Calculated properties

Formula & Space group & Case & Method & Remark & Result & expt. \\
\hline
CrCl2F4 & C2/m & - & r2SCAN+rVV10 & - & net magnetic moment μ 0.35 μB per atom & - \\
AgBi$_{3}$O$_{2}$(PO$_{4}$)$_{2}$ & #1 & - & DFT (r2SCAN) & - & conduction-band effective mass at 14° from [1$\bar{1}$0] 0.74 m₀; conduction-band effective mass at 5° from [110] 1.1 m₀; conduction-band effective mass normal to the (001) plane 8.9 m₀ & - \\
ZnCr$_{2}$O$_{4}$(111) (Fd$\bar{3}$m)/WSe$_{2}$(0001) (P6$_{3}$/mmc) interface & - & - & r2SCAN+rVV10 with HSE06 band edges & - & band offset VBM(ZnCr$_{2}$O$_{4}$) − VBM(WSe$_{2}$) -1.44 eV; band offset CBM(ZnCr$_{2}$O$_{4}$) − CBM(WSe$_{2}$) 1.40 eV & - \\
Co$_{2}$FeGa & #225 & - & DFT (r2SCAN) & - & volume per atom 11.4 Å³/atom & volume 11.80 Å³/atom (diffraction) \\
CaNi$_{2}$O$_{3}$(O$_{2}$) & #59 & - & r2SCAN+U shifted to the HSE06 gap & - & static index of refraction (electronic only) 2.37; high-frequency dielectric constant ε$_{∞}$ 5.62; real refractive index (589 nm) 2.71; optical anisotropy Δn in the long-wavelength limit 0.794; Δn(589 nm) 1.377; lowest photon energy with direct absorption coefficient α$_{dir}$ ≥ 1 μm⁻¹ 1.90 eV & - \\
LaCuBr$_{4}$ & #15 & - & r2SCAN+rVV10 & - & modulus of the copper nuclear quadrupole coupling e²Qq/h 8.22 MHz; Cu NQR frequency ν$_{NQR}$ (highest line) 4.27 MHz & - \\
SrY$_{2}$S$_{4}$ & #62 & substitutional lithium impurity at the strontium site, in the growth regime where the defect forms most readily & r2SCAN with HSE06 band edges & further charges may be stable & defect formation energy at the valence band maximum (q = +1) 1.21 eV; defect formation energy at the valence band maximum (q = -1) 1.79 eV & - \\
YMgIn & #189 & - & DFT (r2SCAN) & - & lowest Drude plasma frequency in any crystal direction 1.31 eV; plasma frequency maximized over polarization directions 2.29 eV; plasma frequency along the a axis 1.31 eV; plasma energy along the b direction 1.31 eV; plasma frequency ω$_{p}$ along c 2.29 eV; r.m.s. velocity on the Fermi surface 4.70 10⁵ m/s & - \\
Sc$_{6}$Si & #194 & - & DFT (r2SCAN) & - & net magnetic moment μ 0.68 μB per atom & - \\
Pt$_{4}$Ag$_{5}$ & #8 & - & DFT (r2SCAN) & - & bulk modulus K 159 GPa & - \\
RaAl(BO$_{3}$)F$_{2}$ & #190 & - & DFT (r2SCAN) & - & energy above hull (E$_{hull}$) 0.0 meV atom⁻¹; cohesion energy 6.12 eV/atom; calculated density 5.68 g/cm^3; DFT+SOC formation energy -3.422 eV/atom & - \\
SrCa$_{2}$TeO$_{6}$ & #14 & - & DFT (r2SCAN) & - & theoretical lowest direct bandgap 4.33 eV; theoretical E$_{g}$^SOC 4.06 eV & - \\
CaCr$_{4}$C$_{4}$ & #87 & - & DFT (r2SCAN) & - & ħω_p 2.14 eV; RMS Fermi velocity 2.32 ×10⁵ m/s; figure of merit ρ$_{0λ}$ 26.7 ×10⁻¹⁶ Ω m²; minimum plasma frequency 2.00 eV; maximum Drude plasma frequency 2.40 eV; electrical resistivity times electron mean free path (ρ·λ) for transport along the best axis 22.2 ×10⁻¹⁶ Ω m² & - \\
MgCdTe$_{2}$ & #26 & substitutional bismuth impurity at the magnesium site, substituted fraction x = 1/8 & DD-RSH-CAM & doubtful: the result may have an error that comes from the set-up or the analysis & theoretical widest band gap in the vicinity of the Fermi level 1.343 eV & - \\
rutile tin dioxide & - & (100) surface, O-terminated, with Sn beneath & DFT (r2SCAN) & - & surface formation energy 1.46 J/m2 & - \\
LiRaBiSe$_{3}$ & #11 & - & r2SCAN+rVV10 & - & lithium electric field gradient (V$_{zz}$) -0.028 ×10²¹ V/m²; asymmetry parameter of the electric field gradient at Li 0.98; modulus of the lithium nuclear quadrupole coupling e²Qq/h 0.027 MHz; Li NQR frequency ν$_{NQR}$ (highest line) 0.016 MHz; radium electric field gradient (V$_{zz}$) -10.4 ×10²¹ V/m²; asymmetry parameter of the electric field gradient at Ra 0.58 & - \\
CrPTe & #198 & - & DFT (r2SCAN) & - & effective mass of electrons 2.10 m₀ & - \\
CaMgAl & Pmmn & - & DFT (r2SCAN) & - & real part ε$_{1}$ of the complex permittivity for 633 nm light -17; dielectric loss factor ε″ at 633 nm wavelength 16 & - \\
La6AtO12 & R-3 & - & hybrid DFT (HSE06) & - & maximum absolute local magnetic moment on O (atomic-sphere integration) 0.14 μB & - \\
MgP2 & P43212 & Si on P's site, site 8b at 0.2 0.72 0.44, in the growth that favours it most & r2SCAN with HSE06 band edges & - & defect formation energy at the valence band maximum (q = +1) 1.49 eV; defect formation energy at the valence band maximum (q = 0) 1.90 eV; defect formation energy at the valence band maximum (q = -1) 3.09 eV & - \\
La$_{3}$Ni$_{2}$Cu$_{3}$ & #189 & double counting: fixed, bands: r2scan, kelvin: 600 & r2SCAN+DMFT at 600 K with a fixed double counting & - & percentage of magnetic-ion-derived states at the poorer edge of the DMFT gap E$_{g}$, reported as 0 if E$_{g}$ is zero or set by a wide band 0.00 % & - \\
MgHgO2 & C2/c & - & DFT (r2SCAN) & - & Hg 5d PDOS per atom integrated over occupied states 9.6; occupied Hg 5d band center relative to the valence band maximum -6.35 eV; O 2p PDOS per atom integrated over occupied states 5.3; occupied O 2p band center relative to the valence band maximum -1.85 eV & - \\
Hf$_{2}$RhZn & #123 & - & DFT (r2SCAN) & - & reflectance at 450 nm 49 %; reflectance at 550 nm 55 %; reflectance at 633 nm 53 %; reflectance at 650 nm 53 % & - \\
Cs$_{2}$LiIn$_{3}$F$_{12}$ & #166 & - & DFT (r2SCAN) & - & energy above hull (E$_{hull}$) 27 meV atom⁻¹; cohesion energy 4.07 eV/atom; calculated density 4.40 g/cm^3 & - \\
BaCrNiAs$_{2}$ & #119 & +2.4% (100) biaxial strain & TASK & doubtful & electronic DOS in a window of about ±0.2 eV centered on the Fermi energy 0.479 states/eV per atom; DOS spin polarization near E$_{F}$ 99.03 %; maximum atom-resolved spin moment 3.433 μB & - \\
Y$_{4}$MgCu & #216 & (110) surface & DFT (r2SCAN) & - & surface formation energy 1.09 J/m2 & - \\
CaAg2Se2 & P-3m1 & - & vdW-DF2 & - & lowest optical phonon frequency at Γ (imaginary shown as negative) 51.39 1/cm & - \\
Fe4Co & R-3m & - & DFT (r2SCAN) & - & ħω_p 5.93 eV; RMS Fermi velocity 6.65 ×10⁵ m/s; figure of merit ρ$_{0λ}$ 11.3 ×10⁻¹⁶ Ω m²; minimum plasma frequency 5.76 eV; maximum Drude plasma frequency 6.02 eV; electrical resistivity times electron mean free path (ρ·λ) for transport along the best axis 10.7 ×10⁻¹⁶ Ω m² & - \\
Hf$_{4}$S$_{2}$Se$_{5}$Te & #156 & - & r2SCAN-L & doubtful: it includes the strain energy of another functional's geometry & E$_{form}$ -1.48 eV/atom & - \\
WMo$_{3}$Te$_{2}$Se$_{2}$S$_{4}$ & #156 & - & r2SCAN+rVV10 & - & N(E$_{F}$) including spin-orbit coupling 0.07 per eV per atom & - \\
K2Zn(H2P2O7)2·2H2O & P-1 & Zn on K's site & hybrid DFT (HSE06) & - & (+/0) charge transition level above the VBM 4.41 eV; donor ionization energy (+/0) 2.73 eV; acceptor ionization energy (0/-) 4.79 eV; (0/-) charge transition level below the CBM 2.35 eV & - \\
MgPd2As & Cmcm & - & DFT (r2SCAN) & - & magnesium electric field gradient (V$_{zz}$) 1.02 ×10²¹ V/m²; asymmetry parameter of the electric field gradient at Mg 0.57; modulus of the magnesium nuclear quadrupole coupling e²Qq/h 4.92 MHz; Mg NQR frequency ν$_{NQR}$ (highest line) 1.40 MHz; arsenic electric field gradient (V$_{zz}$) -6.16 ×10²¹ V/m²; asymmetry parameter of the electric field gradient at As 0.53 & - \\